Experimental results

formula	unit cell volume (experimental)
BaLu2Se4 (Pnma, 28 atoms per cell, 293 K, diffraction)	771 Å³, or 27.54 Å³ per atom